Calculated properties

| crystal | symmetry | system | theory | remark | ω$_{max}$(Γ) [cm-1] | lab value |
|---|---|---|---|---|---|---|
| kalsilite AlKO$_{4}$Si | #159 | - | r2SCAN | without LO-TO splitting | 1119 | - |
| ZrOHI | R-3m | - | HSE06+D3(BJ) | without LO-TO splitting | 1325 | - |
| GeIn$_{4}$S$_{3}$ | #139 | uniaxial strain ε = -1% along [100] | PBEsol | without LO-TO splitting | 215 | - |
| Ge$_{3}$HfS$_{2}$Se$_{6}$ | #6 | - | rVV10 | without LO-TO splitting | 299 | - |
| Ge$_{8}$PbSn$_{3}$ | #156 | - | MACE-MPA-0 (machine-learned potential) | without LO-TO splitting | 230 | - |
| As$_{2}$Ba$_{2}$Sr | #164 | ε$_{biax}$ = +0.75% in the (0001) plane | r2SCAN | without LO-TO splitting | 140 | - |
| PbSiSn$_{2}$ | #160 | constrained to the Sn$_{2}$GeSi lattice | r2SCAN | without LO-TO splitting | 363 | - |
| NbO$_{4}$Sb | #52 | - | r2SCAN | has imaginary modes; without LO-TO splitting | 917 | - |
| HfNb$_{5}$ | #12 | - | PBEsol | without LO-TO splitting | 198 | - |
| Al3NPAs | P3m1 | at 16 GPa | r2SCAN | without LO-TO splitting | 767 | - |
| AuPd$_{2}$W | #166 | - | HSE06 | without LO-TO splitting | 199 | - |
| ZrTiPd | I4mm | - | MACE-MPA-0 (machine-learned potential) | without LO-TO splitting | 249 | - |
| Mo3Co3Ni2 | Pmm2 | - | SevenNet-l3i5 (machine-learned potential) | without LO-TO splitting | 324 | - |
| Ga$_{2}$LaSr | #11 | - | MACE-MPA-0 (machine-learned potential) | without LO-TO splitting | 155 | - |
| MgHgS2 | I41/amd | - | MACE-MPA-0 (machine-learned potential) | without LO-TO splitting | 236 | - |
| orthorhombic S$_{2}$Si | #72 | uniaxial strain ε = -0.5% along [100] | rev-vdW-DF2 | without LO-TO splitting | 600 | unstrained S2Si (bulk chain structure of edge-sharing tetrahedra, Ibam): highest zone-centre phonon 630 cm⁻¹ (Raman) |
| B1 NY | - | uniaxial strain ε = +1.5% along [001] | HSE06 | without LO-TO splitting | 221 | - |
| Al$_{3}$As$_{3}$B$_{5}$P$_{5}$ | #156 | - | PET-OMAD-S (machine-learned potential) | without LO-TO splitting | 720 | - |
| CuFr$_{2}$I$_{6}$Mo | #225 | - | PBEsol+U | not the ground state; without LO-TO splitting | 171 | - |
| Cl$_{2}$IRb | #194 | - | PBEsol+D3(BJ) | without LO-TO splitting | 295 | - |
| P$_{3}$Ti$_{5}$ | #193 | - | r2SCAN | without LO-TO splitting | 427 | - |
| LaO$_{4}$Ta | #61 | - | r2SCAN | has imaginary modes; without LO-TO splitting | 914 | LaO4Ta (P21/c): highest zone-centre phonon 832 cm⁻¹ (polycrystal, 97.5% dense, infrared reflectivity fit) |
| Ca2InCuP2 | P-6m2 | - | PET-MAD-S 1.6 (machine-learned potential) | without LO-TO splitting | 339 | - |
| RbLiS | F-43m | - | LDA | without LO-TO splitting | 209 | - |